Simulation summary

Q: What does r2SCAN+rVV10 give for Ca2Sc2Bi2As in I4/mmm?
A: The absorption cross section per particle volume (C<sub>abs</sub>/V) for a small sphere immersed in water, 400 to 700 nm is 12 μm²/μm³ and the absorption cross section per particle volume (C<sub>abs</sub>/V) for a small sphere immersed in water, 700 to 1350 nm is 5.1 μm²/μm³.

Q: What does HSE06 give for a vacancy on the Ge sublattice (VGe) in beta-germanium(IV) nitride in P6<sub>3</sub>/m?
A: The E(0/−1) - E<sub>VBM</sub> is 2.84 eV, the E<sub>CBM</sub> - E(0/−1) is 0.86 eV, the E(−3/−4) - E<sub>VBM</sub> is 2.89 eV and the E<sub>CBM</sub> - E(−3/−4) is 0.81 eV.

Q: What does r2SCAN give for Lu4PdGa12 in Im-3m?
A: The elastic shear modulus is 57.8 GPa, the Young's modulus E is 143 GPa, the Poisson ratio is 0.24, the density is 9.02 g/cm3, the modulus of hydrostatic compression is 90.5 GPa and the A^U is 0.00.

Q: What does r2SCAN give for BaFe<sub>2</sub>Ga<sub>9</sub> in P6/mmm?
A: The Ba 5d partial density of states at the Fermi level per eV per Ba atom is 0.082, the Fe 3d partial density of states at the Fermi level per eV per Fe atom is 0.58, the Ga 4s partial density of states at the Fermi level per eV per Ga atom is 0.016 and the Ga 4p partial density of states at the Fermi level per eV per Ga atom is 0.093.

Task: estimate the r2SCAN result for BaCuP<sub>2</sub> in Cmcm.
Answer: distance between the nearest copper and phosphorus atoms 2.36 Å, P–P nearest-neighbor distance 2.40 Å and distance between the nearest barium and phosphorus atoms 3.19 Å

Task: estimate the r2SCAN with spin–orbit coupling result for HfFe<sub>4</sub>Pd in F-43m.
Answer: spin-only saturation magnetization μ₀M_s 1.34 T

Q: What does r2SCAN give for Nb<sub>4</sub>SnC<sub>2</sub>As in P-6m2?
A: The Nb 4d orbital occupancy per atom is 4.1, the centre of gravity of the occupied Nb 4d states with respect to the Fermi energy is -3.47 eV, the Sn 5s orbital occupancy per atom is 1.4, the centre of gravity of the occupied Sn 5s states with respect to the Fermi energy is -7.97 eV, the Sn 5p orbital occupancy per atom is 2.7 and the centre of gravity of the occupied Sn 5p states with respect to the Fermi energy is -3.54 eV.

Task: estimate the r2SCAN result for Y<sub>3</sub>Cu<sub>2</sub>Zn in P4/mmm.
Answer: mean Bader charge on yttrium atoms 1.50 e, mean Bader charge on copper atoms -1.53 e and mean Bader charge on zinc atoms -1.42 e

Task: estimate the r2SCAN result for Zn<sub>2</sub>Al<sub>5</sub> in C2/c.
Answer: volume 15.9 Å3/atom

Q: What does r2SCAN+rVV10 give for CrSnTe4 in Imma?
A: The centre of gravity of the occupied Te 5s states with respect to the Fermi energy is -10.88 eV, the Te 5p orbital occupancy per atom is 4.3 and the centre of gravity of the occupied Te 5p states with respect to the Fermi energy is -2.37 eV.

Task: estimate the r2SCAN+rVV10 result for C13H18N4S in P-1.
Answer: electron effective mass m<sub>e</sub>* at 23° to [1−10] 9.1 m₀

Task: estimate the r2SCAN+rVV10 result for InAl<sub>2</sub>Sb<sub>3</sub> in Cc.
Answer: rms vibrational amplitude of In in the a direction at 298 K 0.117 Å, rms displacement of In along the b axis at 298 K 0.117 Å, In c-axis RMS displacement at 298 K 0.121 Å, rms vibrational amplitude of Al in the a direction at 298 K 0.109 Å, rms displacement of Al along the b axis at 298 K 0.109 Å and Al c-axis RMS displacement at 298 K 0.111 Å

Task: estimate the optB88-vdW result for SrIrGe<sub>3</sub> in I4mm (+0.75% strain applied along the [110] axis).
Answer: calculated band gap E<sub>g</sub> 0.00 eV

Task: estimate the RPA result for FeOCl in Pmmn (on the r2SCAN+U+rVV10 structure) (remark: from ferromagnetic bcc Fe, O₂ molecules and Cl₂ molecules).
Answer: enthalpy of formation -1.42 eV/atom
Measurements on it find a formation enthalpy of -408.4 kJ/mol (rhombic, 298 K).

Task: estimate the r2SCAN+rVV10 result for CuP<sub>4</sub>S<sub>3</sub>Br in P-1.
Answer: enthalpy of formation -0.26 eV/atom

Q: What does r2SCAN give for Mg<sub>2</sub>Tl in P-62m?
A: The mean Bader charge on magnesium atoms is 1.40 e and the mean Bader charge on thallium atoms is -2.80 e.

Q: What does r2SCAN give for KNa<sub>2</sub>LaI<sub>6</sub> in R3 (+0.5% (0001) biaxial strain)?
A: The ε(0) is 6.6.

Task: estimate the r2SCAN result for hcp strontium.
Answer: density 2.549 g/cm3, ⟨d<sub>NN</sub>⟩ 4.301 Å, cell parameter a 4.301 Å, lattice constant c 7.128 Å and minimum nearest-neighbour distance for Sr 4.301 Å
Experiment gives Sr (P63/mmc) a density of 2.55 g/cm³ (hcp, 521 K, X-ray) and a = 4.32, c = 7.06 Å (β (hcp), high-temperature phase).

Q: What does r2SCAN give for CuMnPtS<sub>4</sub> in Imma?
A: The volume is 17.6 Å3/atom.

Task: estimate the HSE06 result for C<sub>8</sub>H<sub>16</sub>CuF<sub>6</sub>N<sub>4</sub>O<sub>4</sub>V in P2/c.
Answer: calculated band gap E<sub>g</sub> 3.29 eV

Task: estimate the r2SCAN result for MgGeS<sub>2</sub> in R-3m.
Answer: enthalpy of formation -0.86 eV/atom

Q: What does r2SCAN give for LaY<sub>3</sub>Ru in Cm?
A: The density of states at the Fermi energy is 0.83 per eV per atom.

Q: What does r2SCAN give for Li3AlN2 in Ia-3?
A: The volume is 8.7 Å3/atom.
In the lab, it shows a volume of 8.87 Å³/atom (diffraction).

Task: estimate the PBEsol result for Co substituting for Zr (CoZr) in Ruddlesden-Popper Ba<sub>2</sub>ZrO<sub>4</sub> (1/5 substitution) (remark: doubtful).
Answer: calculated width of the largest electronic gap close to E<sub>F</sub> 1.153 eV

Task: estimate the HSE06+BSE result for CdBiAsO5 in P-1 (+1.5% biaxial strain in the (001) plane).
Answer: lowest direct exciton binding energy 0.538 eV and refractive index at 589 nm including excitonic effects 2.223

Task: estimate the r2SCAN result for CsBiNb2O7 in Pmc21 (at 300 K).
Answer: median phonon mean free path for heat conduction 19 nm, median speed of heat-carrying phonons 2.0 km/s and thermal-conductivity-weighted median phonon lifetime 9.2 ps

Q: What does r2SCAN give for a dilute V solute in NbCoAs in Pnma (remark: it replaces Nb)?
A: The enthalpy of dissolution per solute atom at saturation is 0.14 eV, the ΔV on adding the solute is -3.1 Å³ per solute atom and the solute magnetic moment is 1.5 μB.

Q: What does PET-OMat-S (machine-learned potential) give for Nb3Fe in C2/m?
A: The volume is 16.4 Å3/atom.

Q: What does r2SCAN+rVV10 give for a C<sub>8</sub>H<sub>12</sub>Li<sub>2</sub>N<sub>2</sub>O<sub>13</sub>(0 1 0) slab in P2<sub>1</sub>/m (outermost layer HO<sub>2</sub> (out of C<sub>2</sub>HO<sub>2</sub>), subsurface 2 H, 2 C (out of C<sub>2</sub>HO<sub>2</sub>), O, O, O, 2 C, 3 H, Li<sub>2</sub>O<sub>3</sub>N<sub>2</sub>, 3 H, 2 C, O, O, O and C<sub>2</sub>HO<sub>2</sub>, from the bulk band edges)?
A: The valence band maximum below the vacuum level is 8.37 eV.

Q: What does HSE06 give for AgW2O2F9 in P2/c?
A: The calculated bandgap in the monolayer limit is 4.79 eV.

Task: estimate the HSE06 result for CoP<sub>4</sub>O<sub>12</sub> in P-1.
Answer: maximum absolute site-projected moment within Co spheres 3.19 μB and maximum absolute site-projected moment within O spheres 0.35 μB

Task: estimate the r2SCAN+U result for Ca<sub>2</sub>MnVO<sub>7</sub> in Cm.
Answer: bulk/shear modulus ratio 2.59, longitudinal speed of sound 6.23 km/s, v<sub>t</sub> 3.14 km/s, mean sound velocity v<sub>m</sub> 3.52 km/s, Debye temperature θ<sub>D</sub> 430 K and minimal lattice thermal conductivity (k<sub>min</sub>) 1.2 W/m·K